Simulation summary

[r²SCAN] Ba2IrO3 (space group Immm): bulk elastic modulus = 109 GPa
[PET-OMAD-S (machine-learned potential)] orthorhombic CrB: bulk elastic modulus = 276 GPa [expt.: bulk modulus = 269 GPa (powder, X-ray diffraction under hydrostatic compression)]